When cyclododecasulfur (S) (ε<sub>biax</sub> = +0.8% in the (010) plane) is calculated with rev-vdW-DF2, the volume is 25.6 Å³/atom. Experimentally, unstrained S (Pnnm) has a volume of 26.05 Å³/atom (diffraction).
We ran hybrid DFT (HSE06) on a Lu monovacancy (VLu) in M'-LuTaO<sub>4</sub> and found that its transition level above valence band (+3/+2) is 1.11 eV, its transition level below conduction band (+3/+2) is 4.65 eV, its transition level above valence band (0/-1) is 1.45 eV and its transition level below conduction band (0/-1) is 4.30 eV.
When MgZn<sub>2</sub>S<sub>3</sub>(110) in Cmc2<sub>1</sub> (top layer Zn<sub>2</sub>S<sub>2</sub>, then MgZnS<sub>2</sub>, from the bulk band edges) is calculated with hybrid DFT (HSE06), the surface ionization energy is 7.01 eV.
We ran r2SCAN shifted to the HSE06 gap on Ba<sub>2</sub>SnO<sub>2</sub>Se<sub>2</sub> in I4/mmm and found that its computed onset above band gap is 0.50 eV, its onset of direct absorption at 10 per μm is 3.25 eV, its direct absorption at 589 nm is 4.7 per μm and its efficiency of an ideal solar cell 0.5 μm thick by direct absorption is 24.3 %.